DFT results

At the HSE06 level, C₁₂H₁₃CuNO₃ (P-1, triclinic) shows a calculated band gap of 2.99 eV.
At the rVV10 level, a nanosheet of hafnium disulfide (R-3m, rhombohedral) (1 monolayer) shows a calculated band gap of 1.33 eV. In experiments on bulk HfS2 (C6), the band gap is 1.96 eV (indirect).
At the PBEsol+DMFT level, Mn4NiGa5 (P4/mmm) (on the lattice of Mn4NiAl5) shows a calculated band gap of 0.00 eV.
According to HSE06, Cd₂SSe₃Zn₂ (P3m1, trigonal) has a calculated band gap of 1.97 eV.
At the HSE06 level, CsH₆IrPb (P3m1, trigonal) shows a calculated band gap of 2.93 eV.
According to HSE06, AsBi₂PSc₄ (P2/m, monoclinic) (under +3.6% shear between [010] and [001]) has a calculated band gap of 0.00 eV.
According to r2SCAN+rVV10, Br₂Eu₂Te (R-3m, rhombohedral) has a calculated band gap of 0.45 eV.
At the HSE06 level, C₁₀H₂₂O₂Sn (P-1, triclinic) shows a calculated band gap of 4.41 eV.
According to HSE06, HgNpO₈P₂ (C2/m, monoclinic) has a calculated band gap of 3.99 eV.
According to HSE06, scandium niobate (P2₁/c, monoclinic) has a calculated band gap of 3.49 eV. Measurements on ScNbO4 (monoclinic wolframite-type, P2/c) find a band gap of 4.8 eV (powder, UV-vis diffuse reflectance).
At the HSE06 level, Li₃Np₂S₆Ti (C2/m, monoclinic) shows a calculated band gap of 1.08 eV.
At the PBEsol level, FeLiNbSn (F-43m, cubic) shows a calculated band gap of 0.64 eV.
According to RS-DDH, Ag₂O₆PV (C2/m, monoclinic) (+2% biaxial strain in (100), no Poisson relaxation) has a calculated band gap of 3.82 eV.
According to r2SCAN, BiGe₂P₃Zn₂ (C2, monoclinic) has a calculated band gap of 0.76 eV.
At the HSE06 level, AgBaLaS₂Te (Cmcm, orthorhombic) shows a calculated band gap of 1.89 eV.
At the HSE06 level, Cd5Se4S (I-4) shows a calculated band gap of 1.59 eV.
According to LC-ωPBE, AsNb₂Rb₃Se₁₁ (Cc, monoclinic) (lattice parameters and atomic positions from r2SCAN+rVV10) has a calculated band gap of 6.51 eV.
According to r2SCAN+rVV10, Nb4P3N (C2/m) has a calculated band gap of 0.00 eV.
According to r2SCAN, ditantalum boride (I4/mcm, tetragonal) (uniaxial strain ∥ [100]: +3%) has a calculated band gap of 0.00 eV. In the lab, unstrained Ta2B (C16 (Al2Cu type), I4/mcm) shows a band gap of 0 eV (a metal, no gap).
At the HSE06 level, Br₇Cs₂I (I4/mmm, tetragonal) shows a calculated band gap of 2.31 eV.
According to MGGAC, AsBaHHg (P4/nmm, tetragonal) (-0.5% (001) biaxial strain) has a calculated band gap of 0.00 eV.
According to HSE06, WMo3Sb4O4F36 (P1) has a calculated band gap of 5.47 eV.
At the HSE06 level, BaMnO₇P₂ (P2₁/c, monoclinic) shows a calculated band gap of 5.45 eV.
At the OFR2 level, NbRuTaW (P4mm, tetragonal) shows a calculated band gap of 0.00 eV.
At the HSEsol level, Ni₅Pt₄(1 0 0) (I4/mmm, tetragonal) (15.6 Å thick film) shows a calculated band gap of 0.00 eV.
At the HSE06 level, C₅H₅AgO₄ (P2₁, monoclinic) shows a calculated band gap of 4.81 eV.
At the HSE06 level, CsO₉P₃Zn (R3, rhombohedral) shows a calculated band gap of 7.01 eV.
According to HSE06, alpha-tetraphosphorus tetrasulfide (C2/c, monoclinic) has a calculated band gap of 2.89 eV.
At the HISS level, CuPt₂Sc₄Zn(11-20) (R-3m, rhombohedral) (9.2 Å thick film) shows a calculated band gap of 0.00 eV.
At the HSEsol level, Ni3C (R-3c) (+1% uniaxial strain along [11-20]) shows a calculated band gap of 0.00 eV.
At the HSE06 level, Ca₃N₆Pu₂Ta (C2/m, monoclinic) shows a calculated band gap of 0.24 eV.
According to HSE06, a configurationally random alloy of MgₓCr₁₋ₓO (x = 0.875) (Fm-3m, cubic) has a calculated band gap of 2.79 eV.